Computed values

When WC-type niobium mononitride (-2% (11-20) biaxial strain) is calculated with PBEsol, the frequency of the lowest Γ-point optical mode (negative values denote imaginary frequencies) is 548.4 cm-1.
We ran MACE-MPA-0 (machine-learned potential) on cubic titanium monocarbide (+3.38% shear deformation between [110] and [001]) and found that its frequency of the lowest Γ-point optical mode (negative values denote imaginary frequencies) is 458.1 cm-1.
We ran MACE-MPA-0 (machine-learned potential) on RuZr₃N₄ (I4/mmm) and found that its frequency of the lowest Γ-point optical mode (negative values denote imaginary frequencies) is -82.95 cm-1.
We ran PBEsol on HfRe₂ (P6₃/mmc) (+1.5% (0001) biaxial strain) and found that its frequency of the lowest Γ-point optical mode (negative values denote imaginary frequencies) is 69.08 cm-1.
We ran PBEsol on TaCoCuAl (P4mm) and found that its frequency of the lowest Γ-point optical mode (negative values denote imaginary frequencies) is 136.3 cm-1, its phonon-limited in-plane resistivity ρ_ab at room temperature is 21.97 μΩ-cm, its phonon-limited resistivity along the c axis at room temperature is 36.32 μΩ-cm, its λ_e-ph is 0.459 and its conduction-electron mean free path at room temperature is 6.840 nm.
When Ge6SSe5 (P2/m) is calculated with SevenNet-l3i5 (machine-learned potential), the frequency of the lowest Γ-point optical mode (negative values denote imaginary frequencies) is -105.6 cm-1.
We ran EAM (force field) on AlMo3 (P4/mmm) (remark: doubtful: it relaxed to a cell whose proportions differ from the given one's by over 8%) and found that its frequency of the lowest Γ-point optical mode (negative values denote imaginary frequencies) is 135.7 cm-1.
When white tin (tin) (+0.8% (001) biaxial strain) is calculated with PBEsol, the frequency of the lowest Γ-point optical mode (negative values denote imaginary frequencies) is 42.33 cm-1, the phonon-limited in-plane resistivity ρ_ab at room temperature is 8.733 μΩ-cm, the phonon-limited resistivity along the c axis at room temperature is 13.36 μΩ-cm, the λ_e-ph is 0.767 and the conduction-electron mean free path at room temperature is 9.014 nm. As measured, unstrained Sn (I41/amd) has a resistivity of 13.1 μΩ cm (single crystal, along c, at normal temperature) and an electron–phonon coupling constant of 0.72 (inversion of superconducting tunnelling spectra). As measured, unstrained Sn (tetragonal, I41/amd) has a resistivity of 9.9 μΩ cm (single crystal, in the basal plane, 293 K).
When Ni3Si (Pm-3m) (+2% biaxial strain in the (001) plane, other dimensions held) is calculated with AM05, the frequency of the lowest Γ-point optical mode (negative values denote imaginary frequencies) is 193.2 cm-1.
We ran r²SCAN on ZrVN (P4/nmm) and found that its frequency of the lowest Γ-point optical mode (negative values denote imaginary frequencies) is 174.5 cm-1, its phonon-limited in-plane resistivity ρ_ab at room temperature is 12.40 μΩ-cm, its phonon-limited resistivity along the c axis at room temperature is 16.77 μΩ-cm, its λ_e-ph is 0.306 and its conduction-electron mean free path at room temperature is 10.22 nm.
We ran r²SCAN on L12 PdCu₃ (+1.6% (001) biaxial strain) and found that its frequency of the lowest Γ-point optical mode (negative values denote imaginary frequencies) is 138.1 cm-1.
We ran PBEsol on fluorite-type cobalt disilicide (-0.75% strain applied along the [001] axis) and found that its frequency of the lowest Γ-point optical mode (negative values denote imaginary frequencies) is 337.7 cm-1, its phonon-limited in-plane resistivity ρ_ab at room temperature is 8.966 μΩ-cm, its phonon-limited resistivity along the c axis at room temperature is 9.185 μΩ-cm, its λ_e-ph is 0.376 and its conduction-electron mean free path at room temperature is 10.86 nm. When unstrained CoSi2 (Fm-3m) is measured, the resistivity is 15 μΩ cm (single crystal, 298 K, high residual resistivity from defects) and the resistivity is 17.2 μΩ cm (single crystal, 298 K, high residual resistivity from defects).
When MgZnSe₂ (P3m1) is calculated with PBEsol, the frequency of the lowest Γ-point optical mode (negative values denote imaginary frequencies) is 50.13 cm-1, the ⟨ε_∞⟩ is 6.023 and the zero-frequency electronic refractive index (directional average) is 2.454.
We ran PBE on Al₄SbAs₃ (P-43m) (+1.5% (001) biaxial strain) and found that its frequency of the lowest Γ-point optical mode (negative values denote imaginary frequencies) is 83.75 cm-1.
We ran PBEsol on AuPd₂In (P-3m1) and found that its frequency of the lowest Γ-point optical mode (negative values denote imaginary frequencies) is 67.06 cm-1, its phonon-limited in-plane resistivity ρ_ab at room temperature is 8.873 μΩ-cm, its phonon-limited resistivity along the c axis at room temperature is 8.411 μΩ-cm, its λ_e-ph is 0.256 and its conduction-electron mean free path at room temperature is 14.81 nm.
We ran PBEsol on PbS2 (P42/mnm) and found that its frequency of the lowest Γ-point optical mode (negative values denote imaginary frequencies) is -84.09 cm-1.
When B2 MgAg (Pm-3m) (+3% (001) biaxial strain) is calculated with PET-MAD-S 1.6 (machine-learned potential), the frequency of the lowest Γ-point optical mode (negative values denote imaginary frequencies) is 191.2 cm-1.
When cubic lanthanum dihydride (-0.5% (001) biaxial strain) is calculated with PBE, the frequency of the lowest Γ-point optical mode (negative values denote imaginary frequencies) is 805.2 cm-1.
When CsNaSe (F-43m) is calculated with SCAN, the frequency of the lowest Γ-point optical mode (negative values denote imaginary frequencies) is 79.45 cm-1.
When CoTiAl3 (P3m1) is calculated with PET-OMat-S (machine-learned potential), the frequency of the lowest Γ-point optical mode (negative values denote imaginary frequencies) is 153.7 cm-1.
When HfPdSi (F-43m) is calculated with LDA, the frequency of the lowest Γ-point optical mode (negative values denote imaginary frequencies) is 206.4 cm-1.
When AgCuGa (P3m1) is calculated with r²SCAN, the frequency of the lowest Γ-point optical mode (negative values denote imaginary frequencies) is 66.90 cm-1.
When t-hafnia (+1.5% (001) biaxial strain) is calculated with PET-OMAD-S (machine-learned potential), the frequency of the lowest Γ-point optical mode (negative values denote imaginary frequencies) is 60.87 cm-1.
We ran SevenNet-0 (machine-learned potential) on rock-salt titanium mononitride (-2.4% strain applied along the [110] axis) and found that its frequency of the lowest Γ-point optical mode (negative values denote imaginary frequencies) is 488.8 cm-1.
When YTe (yttrium monotelluride) (P-6m2) is calculated with PBEsol, the frequency of the lowest Γ-point optical mode (negative values denote imaginary frequencies) is 161.3 cm-1, the phonon-limited in-plane resistivity ρ_ab at room temperature is 52.86 μΩ-cm, the phonon-limited resistivity along the c axis at room temperature is 63.21 μΩ-cm, the λ_e-ph is 0.564 and the conduction-electron mean free path at room temperature is 2.695 nm.
When zinc-blende SiGe (-2.4% (001) biaxial strain) is calculated with PET-OMat-S (machine-learned potential), the frequency of the lowest Γ-point optical mode (negative values denote imaginary frequencies) is 410.8 cm-1, the directionally averaged lattice thermal conductivity κ_L at room temperature is 118.5 W/(m·K), the κ_L perpendicular to c at room temperature is 114.8 W/(m·K), the lattice thermal conductivity κ_L along c at room temperature is 125.8 W/(m·K) and the average lattice thermal conductivity of the isotopically pure crystal at room temperature is 161.5 W/(m·K).
We ran MACE-MPA-0 (machine-learned potential) on TiSiC₂ (P-4m2) and found that its frequency of the lowest Γ-point optical mode (negative values denote imaginary frequencies) is 119.0 cm-1.
We ran MACE-MPA-0 (machine-learned potential) on CaC2-type yttrium dicarbide (+1.5% shear deformation between [001] and [100]) and found that its frequency of the lowest Γ-point optical mode (negative values denote imaginary frequencies) is 283.1 cm-1.
We ran LDA on L12 TiPd₃ and found that its frequency of the lowest Γ-point optical mode (negative values denote imaginary frequencies) is 146.6 cm-1.
We ran PET-OMAD-S (machine-learned potential) on CuInSe₂ (copper indium diselenide) (R-3m) and found that its frequency of the lowest Γ-point optical mode (negative values denote imaginary frequencies) is 61.65 cm-1.
When Ti₂Cd (I4/mmm) (+1.6% (001) biaxial strain) is calculated with PBEsol, the frequency of the lowest Γ-point optical mode (negative values denote imaginary frequencies) is 111.0 cm-1, the phonon-limited in-plane resistivity ρ_ab at room temperature is 43.07 μΩ-cm, the phonon-limited resistivity along the c axis at room temperature is 41.69 μΩ-cm, the λ_e-ph is 0.475 and the conduction-electron mean free path at room temperature is 5.644 nm.
We ran MACE-MPA-0 (machine-learned potential) on TiTaCoAl₃ (Amm2) and found that its frequency of the lowest Γ-point optical mode (negative values denote imaginary frequencies) is 113.9 cm-1.